Computed values

Q: What does r2SCAN meta-GGA give for SrMg2As2 (P-3m1)?
A: The volume per atom is 25.0 Å3/atom.

Task: estimate the r2SCAN meta-GGA result for AlIrTiCa (P4/nmm).
Answer: volume per atom 17.3 Å3/atom

Q: What does r2SCAN meta-GGA give for CuCo2Hf2MgSb3 (P3m1)?
A: The volume per atom is 18.7 Å3/atom.

Q: What does DFT (PBEsol) give for In3NAs2 (P3m1)?
A: The volume per atom is 23.6 Å3/atom.

Q: What does r2SCAN meta-GGA give for ZnPt2ScPr (F222)?
A: The volume per atom is 20.6 Å3/atom.

Task: estimate the MACE-MPA-0 (machine-learned potential) result for LiScPtSn (F-43m) (+1% biaxial strain in the (001) plane).
Answer: volume per atom 17.3 Å3/atom

Task: estimate the r2SCAN meta-GGA result for PbRh3Ge2 (P6/mmm).
Answer: volume per atom 17.6 Å3/atom

Q: What does r2SCAN meta-GGA give for BiInGa2S6 (C2/c)?
A: The volume per atom is 23.3 Å3/atom.

Q: What does r²SCAN+D3 give for delafossite AlCuO2 (R-3m)?
A: The volume per atom is 9.8 Å3/atom.
Experiment gives it a volume of 10.04 Å³/atom (diffraction).

Task: estimate the Stillinger-Weber (force field) result for ordered Hg0.4Zn0.6S (R3m).
Answer: volume per atom 21.8 Å3/atom

Q: What does PET-OMAD-S (machine-learned potential) give for Pb6S2SeTe3 (Pmmm)?
A: The volume per atom is 30.3 Å3/atom.

Task: estimate the HSEsol result for In2CaO4 (Pnma).
Answer: volume per atom 12.2 Å3/atom

Task: estimate the GAM result for Ga4Al4P5As3 (Pmm2).
Answer: volume per atom 21.9 Å3/atom

Q: What does r2SCAN meta-GGA give for Ta5Mo2 (R-3m)?
A: The volume per atom is 17.2 Å3/atom.

Task: estimate the r2SCAN meta-GGA result for In3Ca2Si2 (C2/m).
Answer: volume per atom 23.7 Å3/atom

Q: What does r²SCAN+rVV10 give for TeClF3 (P41)?
A: The volume per atom is 21.6 Å3/atom.

Task: estimate the HISS result for Cu2AgAsSe4 (I-42m).
Answer: volume per atom 22.8 Å3/atom

Task: estimate the TM result for CrB-type NiB.
Answer: volume per atom 7.8 Å3/atom
Experimentally, it has a volume of 8.02 Å³/atom (diffraction).

Q: What does DFT (PBEsol) give for Y2Ni3AlGe4 (P-4m2)?
A: The volume per atom is 16.0 Å3/atom.

Task: estimate the r2SCAN meta-GGA result for ordered Cs0.25Li0.75Cl (Cmcm).
Answer: volume per atom 23.1 Å3/atom

Q: What does r²SCAN+rVV10 give for PdLi2Br5 (Cmcm)?
A: The volume per atom is 25.6 Å3/atom.

Task: estimate the GFN1-xTB (tight binding) result for 2H-WSe2 (P63/mmc) (+2.25% biaxial strain in the (0001) plane).
Answer: volume per atom 19.6 Å3/atom
In experiments on unstrained WSe2 (P63/mmc), the volume is 20.15 Å³/atom (diffraction).

Task: estimate the r2SCAN meta-GGA result for CoNi (Pbcm).
Answer: volume per atom 10.6 Å3/atom

Q: What does r2SCAN meta-GGA give for GaNi14As (P4/mmm)?
A: The volume per atom is 10.8 Å3/atom.